{"formula": "barium strontium iridium oxide Ba4SrIr3O12", "sg": "C2/m, #12", "xc": "HSE06", "computed electronic band gap [eV]": 0.58}
{"formula": "wurtzite aluminum antimonide", "sg": "P63mc, #186", "experiment": "AlSb (sphalerite, F-43m): band gap = 1.6 eV (298 K)", "xc": "HSE06+D3", "computed electronic band gap [eV]": 1.64}
{"formula": "copper magnesium oxide Cu2MgO4", "sg": "P3m1, #156", "xc": "HSE06", "computed electronic band gap [eV]": 0.00}
{"formula": "delafossite silver aluminum oxide", "sg": "R-3m, #166", "experiment": "band gap = 3.2 eV (3-layer polytype, powder, diffuse reflectance)", "xc": "HSE06", "computed electronic band gap [eV]": 2.84}